Formula; Symmetry; System; Functional; Remark; Mean atomic volume [A^3/atom]; observed
NaTiCl5; P1; NSP calculation; r2SCAN+U; -; 30.9; -
rhombohedral Sb; R-3m; biaxial ε_∥ = +2%, (0001) plane; SevenNet-0 (machine-learned potential); -; 32.7; unstrained Sb (R-3m): volume = 30.20 Å³/atom (diffraction)
Sr5Si3; I4/mcm; -; DFT (PBE); -; 32.3; volume = 32.17 Å³/atom (298 K, diffraction)
Cs2AlH3; P-3m1; -; HSEsol; -; 25.9; -
Rb; Im-3m; under an applied pressure of 1.5 GPa; r2SCAN meta-GGA; -; 69.0; Rb (Im-3m) at ambient pressure: volume = 88.23 Å³/atom (77 K, diffraction)
Au2S; Pn-3m; at 4 GPa; rSCAN; -; 23.4; Au2S (Pn-3m) at ambient pressure: volume = 21.09 Å³/atom (diffraction)
BaMo3Te3; P63/m; -; r2SCAN+rVV10; -; 25.9; -
HfTiC; R3m; -; r2SCAN meta-GGA; -; 14.7; -
Sr2MgCd2; Immm; -; r2SCAN meta-GGA; -; 32.4; -
Ru2PtNi; P-6m2; -; PET-OMAD-S (machine-learned potential); -; 13.1; -
U2Os2C; P4/mmm; NSP calculation; r2SCAN meta-GGA; -; 16.6; -
Ca2MgSi2O7; C2/c; -; r2SCAN meta-GGA; -; 11.8; Ca2MgSi2O7 (P-421m): volume = 12.81 Å³/atom (diffraction)
Sr2NiH4; P2_13; -; r2SCAN meta-GGA; -; 15.4; -
BeCr2O4; Pnma; -; r2SCAN+U; -; 9.1; -
LiCuS; Fddd; -; r2SCAN meta-GGA; -; 16.7; -
rock-salt ScSe; Fm-3m; -; DFT (PBE); -; 20.6; volume = 20.09 Å³/atom (diffraction)
SrAlSnH; P6_3mc; -; r2SCAN meta-GGA; -; 23.0; -
PbZr5Te3Se; P3m1; -; r2SCAN meta-GGA; -; 23.5; -
wolframite-type MnMoO4; P2/c; -; r2SCAN meta-GGA; -; 11.2; MnMoO4 (C2/m): volume = 14.23 Å³/atom (diffraction)
SnSi3; P3m1; biaxial ε_∥ = -2%, (0001) plane; r2SCAN meta-GGA; -; 22.7; -
rock-salt PbSe; -; under an applied pressure of 6 GPa; SCAN; -; 26.5; PbSe (Fm-3m) at ambient pressure: volume = 28.45 Å³/atom (120 K, diffraction)
InOF; R-3m; -; PET-MAD-S 1.6 (machine-learned potential); -; 11.8; InOF (Fddd): volume = 12.48 Å³/atom (diffraction)
Ba3Sr2Nb4O15; P-3m1; -; r2SCAN meta-GGA; -; 14.0; -
rock-salt SrS; Fm-3m; -; r2SCAN meta-GGA; -; 27.7; volume = 27.14 Å³/atom (diffraction)
AcSi3; P6_3/mmc; -; r2SCAN meta-GGA; -; 21.4; -
Cs8Ta7SbF48; R3; -; r2SCAN meta-GGA; -; 19.4; -
Zr2Te5; Pmm2; -; r2SCAN+D4; -; 33.3; -
Ge2STe; Cm; -2.4% [100] uniaxial strain; SevenNet-0 (machine-learned potential); doubtful: it relaxed to a cell whose proportions differ from the given one's by over 8%; 26.2; -
VBr3; P63/mcm; -; r2SCAN+U; -; 30.8; -
SbSCl; Pna2_1; -; r2SCAN+D4; -; 25.7; -
InGaNAs; R3m; -; DFT-LDA; -; 18.4; -
D022 TiAl3; I4/mmm; under an applied pressure of 6 GPa; PET-OMat-S (machine-learned potential); -; 15.0; -